First-principles data

When MnFe2 [I4_1/amd, #141] is calculated with r²SCAN, the mean Bader basin volume (Mn) is 12.5 Å³ and the mean Bader basin volume (Fe) is 13.0 Å³.
We ran PET-OMat-S (machine-learned potential) on Ti2NiPtAl10 [I4/mmm, #139] and found that its bulk modulus is 110 GPa.
We ran LDA on AlN [F-43m] (+2% biaxial strain in the (001) plane) and found that its energy relative to the unstrained cell is 6.798 meV/atom and its mean in-plane stress, positive in tension is 5.195 GPa.
We ran HSE06 on Ta5Mo2 [R-3m, #166] and found that its volume is 17 Å³ per atom.
We ran r2SCAN+rVV10 on a (10-10)-oriented Cs3AuO surface [P6_3/mmc, #194] and found that its surface ionization energy is 3.0 eV.
We ran r2SCAN with HSE06 band edges on fluorine incorporated on the sulfur sublattice (FS) in kiddcreekite Cu6SnWS8 (crystallographic site 16e at (0.38, 0.38, 0.38), synthesis conditions most favoring the defect) and found that its formation energy with Fermi level in mid gap is 1.12 eV.
We ran LDA on Ir2Ni2Ge3Si [Pm] (+1.5% biaxial strain in the (010) plane) and found that its density of states within about 0.2 eV of the Fermi level is 0.334 states/eV per atom and its mean in-plane stress, positive in tension is 2.833 GPa.
We ran r2SCAN with HSE06 band edges on the lanthanum vacancy (VLa) in La4Al2O9 [P2_1/c, #14] (4e site (0.17, 0.63, 0.57)) (remark: further charges may be stable) and found that its transition level above valence band (+2/+1) is 1.20 eV, its transition level below conduction band (+2/+1) is 4.52 eV, its transition level above valence band (+1/0) is 1.31 eV and its transition level below conduction band (+1/0) is 4.41 eV.
We ran r2SCAN+rVV10 on amorphous 80HfO2-20BaO (mol%) (remark: a learned potential made the glass) and found that its electronic dielectric constant is 4.03 and its static dielectric constant is 18.1.
When a (010)-oriented Sr3Al2N4 surface [Pnna, #52] (half a layer of SrAl termination above N, from the bulk band edges) is calculated with HSE06, the surface electron affinity is -0.9 eV.
We ran r²SCAN on L12 FePd3 and found that its highest mode slope is 2.8 cm-1/GPa, its highest mode Gruneisen parameter is 2.41, its least Gruneisen parameter of modes from 50 cm-1 is 2.41 and its bulk modulus is 187 GPa. Experimentally, FePd3 (Pm-3m) has a bulk modulus of 188 GPa (atomically ordered cubic (Cu3Au type), single crystal, high-pressure single-crystal neutron diffraction).
When calcite-type AlBO3 [R-3c, #167] (temperature: 300) is calculated with Boltzmann equation in r2SCAN, the mean lattice thermal conductivity in r2SCAN at 300 K is 44.3 W/(m K), the lattice thermal conductivity in its worst direction at 300 K by the Boltzmann equation in r2SCAN is 42.54 W/(m K), the ratio of the best direction's lattice thermal conductivity to the worst's at 300 K by the Boltzmann equation in r2SCAN is 1.06, the mean width of the phonons, as a share of their frequency, at 300 K by the Boltzmann equation in r2SCAN is 0.50 % and the share of the lattice thermal conductivity that is tunnelling between modes at 300 K by the Boltzmann equation in r2SCAN is 1.00 %.
When amorphous 50SiO2-29GeO2-21MgO (mol%) is calculated with r²SCAN (remark: a learned potential made the glass), the static dielectric constant is 5.62.
We ran r²SCAN on HfCuSi [P4/nmm, #129] and found that its energy of formation is -0.6 eV per atom.
When FeB [Cmcm, #63] is calculated with r²SCAN, the largest atomic moment is 1.99 μB, the magnetisation is 1.39 T, the size of the spin polarisation at Fermi level is 48 % and the lead of parallel spins over the best other order is 40 meV per magnetic atom. Measurements on FeB (Pnma) find an ordered moment of 1.1 μB (for Fe, 4 K, magnetisation). Measurements on FeB (beta-FeB type, Pnma) find a saturation moment per atom of 0.55 μB (4 K, magnetometry).
When Y6AuZn2 [Immm, #71] is calculated with r²SCAN, the energy of formation is -0.3 eV per atom.